Simulation summary

At the DFT-PBEsol level, monoclinic MnMg5S6 in C2/m, No. 12 shows a formation energy from the elements of -1.31 eV per atom.

At the DFT-r2SCAN level, Ca2PdZrO6 in P21/m shows a formation energy from the elements of -2.62 eV per atom.

At the PET-OMat-S (machine-learned potential) level, SnHg3Se4 in I4/mmm shows a formation energy from the elements of -0.16 eV per atom.

At the DFT-HSE06 level, monoclinic ScNbO4 (scandium niobate) in P2_1/c, No. 14 shows a formation energy from the elements of -3.19 eV per atom.

According to DFT-HSE06, rhombohedral Ni3CuPdSc in R3m, No. 160 has a formation energy from the elements of -0.33 eV per atom.

In the lab, In5AgTe8 (P-42m) shows a formation enthalpy of -507 kJ/mol (at 298 K, by electromotive force measurements). According to r2SCAN+rVV10, tetragonal In5AgTe8 in P-42m, No. 111 has a formation energy from the elements of -0.40 eV per atom.

Experimentally, Pd3Ta (I4/mmm) has a formation enthalpy of -144.4 kJ/mol, or -0.3742 eV/atom (direct synthesis calorimetry at 1473 K). According to revTPSS, TiAl3-type Pd3Ta has a formation energy from the elements of -0.51 eV per atom.

According to DFT-r2SCAN, orthorhombic Ga2Ni2Sr in Fddd, No. 70 has a formation energy from the elements of -0.41 eV per atom.

At the DFT-r2SCAN level, tetragonal W2YNaO8 in I-4, No. 82 shows a formation energy from the elements of -2.74 eV per atom.

According to TM, Cu2SnCl6 in R-3 (remark: doubtful: it includes the strain energy of another functional's geometry) has a formation energy from the elements of -0.78 eV per atom.

According to DFT-r2SCAN, orthorhombic Al3Zn3Ta2 in Pmmm, No. 47 has a formation energy from the elements of -0.21 eV per atom.

According to r2SCAN+U, tetragonal MoFr3F8 in I-42m, No. 121 has a formation energy from the elements of -2.88 eV per atom.

At the MS-B86bl level, tetragonal RhZr2Mg in P4mm, No. 99 shows a formation energy from the elements of -0.41 eV per atom.

At the DFT-r2SCAN level, triclinic Al2Fe2Si3 in P1, No. 1 shows a formation energy from the elements of -0.20 eV per atom.

At the HSE06+D3(BJ) level, InBiSe in P21/m shows a formation energy from the elements of -0.33 eV per atom.

At the r2SCAN+rVV10, corrected for spin-orbit coupling level, L12 SnPd3 in Pm-3m, No. 221 shows a formation energy from the elements of -0.52 eV per atom.